First-principles data

Na2SeO4 [Fd-3m] was studied in hybrid DFT (HSE06), where its calculated energy band gap equals 5.3 eV.

Within DFT-PBE, c-boron arsenide is found to have a calculated energy band gap of 1.2 eV. Experimentally, BAs (F-43m) has a band gap of 1.83 eV (zincblende, single crystal, UV-Vis transmission).

Within GW (G0W0@PBE), AlBAs2 [P-4m2, #115] (+1% isotropic strain within the (001) plane) is found to have a calculated energy band gap of 1.3 eV.

Within DFT (r2SCAN), YbNi2Si2 [I4/mmm] is found to have a calculated energy band gap of 0.0 eV.

Ba2As [I4/mmm, #139] was studied in r2SCAN+rVV10, where its calculated energy band gap equals 0.0 eV.

ZnB2S4 [I-4, #82] was studied in r2SCANh, where its calculated energy band gap equals 3.6 eV.

Within hybrid DFT (HSE06), CsH4F5 [I41/a, #88] is found to have a calculated energy band gap of 9.6 eV.

PaPS [P21/c] was studied in HSE06 with spin-orbit coupling, where its calculated energy band gap equals 1.0 eV.

Within hybrid DFT (HSE06), lanthanum tantalum oxynitride [C2, #5] is found to have a calculated energy band gap of 1.9 eV. As measured, LaTaON2 (perovskite) has an optical gap of 2.0 eV (powder, 298 K, diffuse reflectance onset).

T-yttrium tantalate was studied in DFT (r2SCAN), where its calculated energy band gap equals 4.9 eV. In experiments on YTaO4 (phase not stated), the optical gap is 5.2 eV (luminescence excitation spectrum).

Within DFT-PBE, Ca2Be2TiN4 [P21/m, #11] is found to have a calculated energy band gap of 1.9 eV.

B3 aluminum phosphide was studied in GW (G0W0@PBE), where its calculated energy band gap equals 2.3 eV. Measurements on it find a band gap of 2.42 eV (298 K).

Zr3CdC [Cmcm, #63] was studied in r2SCAN+rVV10, where its calculated energy band gap equals 0.0 eV.

zinc-blende InP [F-43m] (at 6 GPa) was studied in GW (G0W0@PBE), where its calculated energy band gap equals 1.7 eV. Measurements on InP (cubic (-43m), F-43m) at ambient pressure find a band gap of 1.35 eV.

BaHgSe2 [Pmc21, #26] was studied in hybrid DFT (HSE06), where its calculated energy band gap equals 1.6 eV. Experimentally, BaHgSe2 (Pmc21) has a band gap of 1.56 eV (optical diffuse reflectance spectroscopy).

Within DD-r2SCANH with spin-orbit coupling, TlCuThSe3 [Cmcm, #63] is found to have a calculated energy band gap of 2.5 eV.